Computed values

* Sn3Y2La2Si (No. 38): DFT (r2SCAN) calculated density 6.11 g/cm^3, DOS(E_F) 0.53 per eV per atom
* Be3Ni2Y (No. 191): DFT-PBEsol intrinsic (phonon-limited) resistivity along the easy transport direction at 300 K 10.73 micro-ohm cm, electrical resistivity anisotropy ratio (max/min) 1.90, resistivity due to phonon scattering at 77 K, calculated with Ziman's formula 1.79 micro-ohm cm, temperature coefficient of the phonon-limited resistivity at 300 K 0.406 % per K, Drude relaxation time at 300 K 10.7 fs, unscreened plasma energy ħω_p calculated with the PBEsol functional 5.39 eV
* ZrSrN2 (No. 166): DFT (r2SCAN) (remark: without LO-TO splitting) top zone-centre optical mode 598 cm^-1
* Sc2PuB2 (No. 187): DFT-PBE calculated density 7.53 g/cm^3, signed distance to the hull of all other phases (positive above) 47 meV atom⁻¹, cohesive energy (E_coh) 5.28 eV/atom, DOS(E_F) 1.28 per eV per atom
* Zn2BO4H (No. 4): DFT (r2SCAN) calculated density 3.65 g/cm^3, signed distance to the hull of all other phases (positive above) 9 meV atom⁻¹, cohesive energy (E_coh) 4.69 eV/atom
* Ga4Mo2Hf3 (No. 193): DFT (r2SCAN) average volume per atom 17 Å3/atom
* NiRuGeSi (No. 6): DFT-PBE calculated energy band gap 0.0 eV
* GaCr2N (No. 194): DFT (r2SCAN) maximum local magnetic moment 2.20 μB, μ_0M_s 0.00 T, Fermi-level spin polarization magnitude 0.0 %, magnetic energy difference ΔE = E_other − E_FM (lowest-energy other order) -158 meV per magnetic atom [experimental value: ordered moment = 1.56 μB (for Cr, 6 K, neutron powder diffraction)]